Task: estimate the revPBE0 result for Li2ZnGeTe4 in I-42m.
Answer: computed smallest valence-to-conduction band gap at the same k-point 2.003 eV

Task: estimate the HSE result for lithium niobate-type zinc metagermanate.
Answer: computed smallest valence-to-conduction band gap at the same k-point 3.633 eV and median optical excitation energy 11.84 eV

Task: estimate the r²SCAN result for tetragonal Ga₂InP₃ in I4̄m2, #119 (+3% isotropic strain within the (001) plane).
Answer: computed smallest valence-to-conduction band gap at the same k-point 1.298 eV

Q: What does HSE give for Rb2K2Cd2SnSi in Amm2?
A: The computed smallest valence-to-conduction band gap at the same k-point is 0.712 eV.

Q: What does N12-SX give for zinc selenide (under an applied pressure of 2 GPa)?
A: The computed smallest valence-to-conduction band gap at the same k-point is 2.614 eV.
As measured, ZnSe (F-43m) at ambient pressure has a band gap of 2.6 eV (0 K).

Q: What does rVV10 give for C24H22N2O4 in P-1 (at 1.5 GPa)?
A: The computed smallest valence-to-conduction band gap at the same k-point is 1.580 eV.

Q: What does HLE16 give for orthorhombic HgCd₂S₂Te in Imm2, #44?
A: The computed smallest valence-to-conduction band gap at the same k-point is 1.156 eV.

Task: estimate the HSE result for monoclinic ordered Ga₁.₅Al₀.₅NP in Cm, #8 (uniaxially strained by +1.5% along [010]).
Answer: computed smallest valence-to-conduction band gap at the same k-point 0.942 eV, strain energy 2.135 meV/atom and σ_uniaxial (tensile > 0) 2.950 GPa

Task: estimate the TASK result for cubic germanium diselenide in Pa3̄, #205 (remark: doubtful: the gap is so narrow that the bands may be crossed or inverted).
Answer: computed smallest valence-to-conduction band gap at the same k-point 0.574 eV
In the lab, GeSe2 (P21/c) shows a band gap of 2.74 eV (at an unstated temperature).

Q: What does revPBE0 give for InGaAl4P6 in P3m1 (-3% biaxial strain in the (0001) plane, other dimensions held)?
A: The computed smallest valence-to-conduction band gap at the same k-point is 3.398 eV.

Task: estimate the HISS+SOC result for Ba6MgZnO8 in R32.
Answer: computed smallest valence-to-conduction band gap at the same k-point 4.120 eV

Task: estimate the HSE06+D3(BJ) result for 4H-tin disulfide in P6₃mc, #186 (under an applied pressure of 6 GPa).
Answer: computed smallest valence-to-conduction band gap at the same k-point 2.188 eV
When SnS2 (CdI2 type, P-3m1) at ambient pressure is measured, the smallest direct gap is 2.88 eV (single crystal, forbidden direct transitions, optical absorption).

Q: What does HSE06+D3 give for cyclohexasulfur (sulfur) (+2.25% isotropic strain within the (0001) plane)?
A: The computed smallest valence-to-conduction band gap at the same k-point is 3.470 eV, the harmonic average of the effective mass of holes over crystal directions is 2.813 m_0, the strain energy is 0.960 meV/atom and the average in-plane normal stress (+ tensile, − compressive) is 0.321 GPa.

Task: estimate the HSE06@PBE result for double perovskite WCdBa₂O₆ in Fm3̄m, #225 (under an applied pressure of 12 GPa).
Answer: computed smallest valence-to-conduction band gap at the same k-point 5.038 eV

Q: What does GGA-PBEsol give for GeSi3 in R3m (+1.6% biaxial strain in the (0001) plane, other dimensions held)?
A: The computed smallest valence-to-conduction band gap at the same k-point is 0.770 eV.

Q: What does HSE give for cubic ZnPbRb₂F₆ in Fm3̄m, #225 (lattice parameters set to Rb₂CdZnF₆ values)?
A: The computed smallest valence-to-conduction band gap at the same k-point is 6.161 eV.

Q: What does LDA give for GaAlSSe2 in Cc (-4.5% biaxial strain in the (001) plane)?
A: The computed smallest valence-to-conduction band gap at the same k-point is 1.817 eV.

Task: estimate the M08-HX result for Sr2TeSe2 in I4/mmm (at 1 GPa).
Answer: computed smallest valence-to-conduction band gap at the same k-point 4.503 eV

Q: What does HSE give for Mg6Zn3HgS2Te8 in Cm (-1% biaxial strain in the (100) plane)?
A: The computed smallest valence-to-conduction band gap at the same k-point is 1.337 eV, the strain energy is 1.458 meV/atom and the average in-plane normal stress (+ tensile, − compressive) is -0.783 GPa.

Q: What does HSE give for rhombohedral BiKSSe (112̄0) in R3m, #160 (6.2 Å thick layer)?
A: The computed smallest valence-to-conduction band gap at the same k-point is 1.827 eV.

Task: estimate the mBEEF result for titanium dioxide-II (uniaxially strained by -1.2% along [010]).
Answer: computed smallest valence-to-conduction band gap at the same k-point 3.121 eV
Experimentally, unstrained TiO2 (anatase, I41/amd) has a smallest direct gap of 3.98 eV (experiment quoted from earlier work).

Task: estimate the r²SCAN0 result for monoclinic CaPb₂B₂Se₆ in C2/m, #12.
Answer: computed smallest valence-to-conduction band gap at the same k-point 2.774 eV

Task: estimate the GGA-PBEsol result for a sheet of ScSbSeTe2.
Answer: computed smallest valence-to-conduction band gap at the same k-point 1.130 eV

Task: estimate the GW (G0W0@r²SCAN) result for monoclinic Hg₃ZnBeTe₅ in Pm, #6.
Answer: computed smallest valence-to-conduction band gap at the same k-point 0.746 eV